Calculated properties

compound & symmetry & case & experiment & method & remark & volume per atom [Å³ per atom] \\
\hline
Hf0.114Zr0.886S2 & P-3m1 & random alloy & - & r²SCAN+rVV10 & - & 23 \\
La-Sc-Ga compound LaSc2Ga3 & P4/mmm, no. 123 & - & - & r²SCAN+D3(BJ)-ATM & - & 21 \\
CaLa2H8 (calcium lanthanum hydride) & Immm, no. 71 & - & - & r²SCAN & - & 12 \\
Rb2IrN2 & P-3m1 & - & - & r²SCAN & - & 25 \\
Sc-Zr-Nb compound ScZr14Nb & Amm2, no. 38 & - & - & r²SCAN & - & 23 \\
V-Rh compound VRh3 & Pm-3m, no. 221 & - & volume = 13.55 Å³/atom (diffraction) & PBEsol & - & 13 \\
Mn-Fe-Pt-Ni compound MnFePt4Ni4 & P2/m, no. 10 & - & - & SevenNet-0 (machine-learned potential) & not the ground state & 13 \\
Cs2AgBr (cesium silver bromide) & R3m, no. 160 & - & - & r²SCAN & - & 52 \\